Computed values

Formula & Symmetry & Case & Functional & Remark & Result & observed \\
\hline
N4 Sc3 Ti1 & P2/c, #13 & cell parameters taken from Sc$_{3}$CrN$_{4}$ & PBEsol & - & density of electronic states g(E) within roughly 0.4 eV on either side of the Fermi level 0.203 states/eV per atom & - \\
Ni2 Te1 & P$\bar{3}$m1, #164 & - & r2SCAN+rVV10 & - & nearest-neighbour Ni–Ni distance 2.40 Å; distance between the nearest nickel and tellurium atoms 2.48 Å & - \\
CuPF$_{6}$ (copper(I) hexafluorophosphate) & Fm$\bar{3}$m, #225 & - & r2SCAN shifted to the HSE06 gap & - & direct optical absorption onset E$_{onset}$ at 10 μm⁻¹ 7.10 eV; direct contribution to the absorption coefficient at 589 nm 0.00 per μm; photovoltaic efficiency limit of a 0.5 μm film from direct optical transitions 0.4 % & - \\
Pt3Sn on BAs(110) & - & - & r²SCAN & - & energy per unit interface area 0.73 J m⁻² & - \\
fluorapatite (calcium fluoride phosphate) & - & valence-band holes & HSE06 + spin-orbit coupling & The holes are so heavy that they may hop rather than move in bands, which the calculation assumes & thermoelectric power at 900 K and a carrier density of 1e+18 cm⁻³ 848 μV K⁻¹; thermoelectric power at 900 K and a carrier density of 1e+19 cm⁻³ 650 μV K⁻¹; thermoelectric power at 900 K and a carrier density of 1e+20 cm⁻³ 452 μV K⁻¹; thermoelectric power at 900 K and a carrier density of 1e+21 cm⁻³ 255 μV K⁻¹ & - \\
Ba2Lu2O5 & P4/mmm & -3% biaxial strain in the (001) plane & r²SCAN & without LO-TO splitting & maximum zone-center phonon frequency (no LO-TO splitting) 697 cm⁻¹ & - \\
B4 La2 Ru5 & Fmmm, #69 & 99Ru Mössbauer resonance & r²SCAN & - & mean isomer shift δ with respect to metallic ruthenium -0.13 mm/s & - \\
Cs8Ta6O19 & I4/m & - & r²SCAN & - & elastic constant C$_{11}$ 38.0 GPa; elastic constant C$_{12}$ 12.8 GPa; elastic constant C$_{13}$ 26.5 GPa; elastic constant C$_{33}$ 47.9 GPa; elastic constant C$_{44}$ 7.9 GPa; elastic constant C$_{66}$ 8.8 GPa & - \\
MnPO4·H2O & C2/c & - & r2SCAN+U shifted to the HSE06 gap & - & n(589 nm) at 55° from c 1.68; RI at 589 nm (along b) 1.81; RI at 589 nm (vibration direction 33° from a) 1.87 & - \\
Ag4 Mg3 Zn2 & C2/m, #12 & - & r²SCAN & - & per-atom electron population of the occupied Ag(4d) states 9.9; normalized first moment of the occupied Ag 4d projected density of states about E$_{F}$ -5.40 eV; per-atom electron population of the occupied Zn(3d) states 10; normalized first moment of the occupied Zn 3d projected density of states about E$_{F}$ -7.60 eV & - \\
Cu1 O1 Se1 Y1 & P4/nmm, #129 & at p = 7.5 GPa & DD-PBE0 & - & calculated band-gap energy 2.66 eV & Cu1 O1 Se1 Y1 (tetragonal, P4/nmm) at ambient pressure: optical gap 2.58 eV (powder, direct, diffuse reflection) \\
Nb4GaC3 & P63/mmc & - & PBEsol & - & density of electronic states g(E) within roughly 0.4 eV on either side of the Fermi level 0.294 states/eV per atom & - \\
Bi1 Cr1 S2 & P2/c, #13 & - & r²SCAN & - & average volume per atom 22.0 Å³/atom & - \\
In4 Rh2 Zr5 & Pbam, #55 & - & r²SCAN & - & modulus of rigidity (G) 59.5 GPa; tensile modulus 153 GPa; negative ratio of transverse to axial strain 0.29; mass density 8.23 g cm⁻³; bulk modulus of elasticity 118 GPa; universal anisotropy index A^U 0.14 & - \\
Al(111) coating on olivine-type BeAl$_{2}$O$_{4}$(101) & - & - & r2SCAN+rVV10 with HSE06 band edges & - & n-type Schottky barrier height 3.55 eV & - \\
Ag3 Co1 F6 & P2$_{1}$/c, #14 & - & r2SCAN+U & - & energy above the hull (EAH) 0.0 meV per atom; mass density 6.03 g cm⁻³ & - \\
Al1 In1 Se2 & C2/c, #15 & - & HSE06 + spin-orbit coupling & - & intrinsic conductivity normalised by the relaxation time τ at 300 K 2.7e-05 ×10¹⁸ per Ω m s; intrinsic conductivity normalised by the relaxation time τ at 600 K 0.017 ×10¹⁸ per Ω m s; intrinsic conductivity normalised by the relaxation time τ at 900 K 0.19 ×10¹⁸ per Ω m s & - \\
La4 Sb5 Sr1 & Immm, #71 & - & r2SCAN+rVV10 & - & modulus of rigidity (G) 23.3 GPa; tensile modulus 60.7 GPa; negative ratio of transverse to axial strain 0.30; mass density 5.89 g cm⁻³; bulk modulus of elasticity 51.6 GPa; universal anisotropy index A^U 2.7 & - \\
Fe2 O7 Yb2 & Fd$\bar{3}$m, #227 & - & r2SCAN+U & - & magnetic moment per atom 0.55 μB per atom & - \\
LaAs$_{2}$ (lanthanum diarsenide) & Cc, #9 & Se at the As position, site 4a: 0.2 0.38 0.1 & r2SCAN with HSE06 band edges & further charges may be stable & (+/0) defect level above the top of the valence band 1.04 eV; (+/0) defect level below the bottom of the conduction band 0.01 eV & - \\
Mn3Fe6Ni4Pt2 & P-1 & - & PET-OMat-S (machine-learned potential) & - & average volume per atom 11.7 Å³/atom & - \\
NbH2 on F-terminated diamond(110) & - & - & r²SCAN & - & energy per unit interface area -3.01 J m⁻² & - \\
C$_{6}$H$_{10}$Cl$_{4}$N$_{2}$Pt & P2$_{1}$/c, #14 & - & r²SCAN & - & r2SCAN E$_{g}$ w/o SOC 2.45 eV & - \\
pyrite iron disulphide & Pa$\bar{3}$, #205 & - & vdW-DF3-opt2 & - & enthalpy of formation -0.69 eV per atom & formation enthalpy -178.2 kJ/mol \\
I8 In2 Mg3 & C2/m, #12 & - & r2SCAN+rVV10 & - & electric field gradient V$_{zz}$ at In -3.55 ×10²¹ V/m²; asymmetry parameter η of the In EFG tensor 0.33; In quadrupolar coupling constant C$_{Q}$ (absolute value) 66.3 MHz; In NQR frequency ν$_{NQR}$ (highest line) 10.9 MHz & - \\
As1 P1 Sn2 Sr2 & P4mm, #99 & - & PBEsol + spin-orbit coupling & - & Eliashberg coupling constant λ 0.48; share of the total EPC constant due to the three lowest-frequency phonon branches 42 %; T$_{c}$ 0.56 K; T$_{c}$ (anisotropic) 0.76 K; McMillan T$_{c}$ 0.64 K; Tc (Allen-Dynes) 0.65 K & - \\
Ga3Ge & P63/mmc & - & r²SCAN & - & ħω_p (intraband, unscreened) 11.23 eV; lowest of the three principal unscreened plasma energies 10.98 eV; lowest plasmon energy 14.29 eV; plasmonic quality factor −ε$_{1}$/ε$_{2}$ at 633 nm 3.4; α$_{s}$ (opaque sample) 7 %; daylight transmittance of a 10 nm film 8 % & - \\
Ca1 Mo5 O8 & P2$_{1}$/c, #14 & - & r2SCAN with the gap of HSE06, with independent particles & - & k$_{film}$(633 nm) 0.98; real part of the film's complex refractive index at 633 nm 3.92 & - \\
Fe1 Ir1 V2 & Pmmm, #47 & - & r²SCAN & - & enthalpy of formation -0.40 eV per atom & - \\
PdTe2 & P-3m1 & - & rVV10 & - & calculated band-gap energy 0.00 eV & band gap 0 eV (a metal, no gap) \\
Al1 Cr1 Ni2 & Pm$\bar{3}$m, #221 & - & r²SCAN & not the ground state & average volume per atom 12.1 Å³/atom & - \\
Ge1 V1 Zr1 & P4/nmm, #129 & - & r²SCAN & - & real permittivity ε′ at 633 nm 3.1; Im(ε) at 633 nm 23 & - \\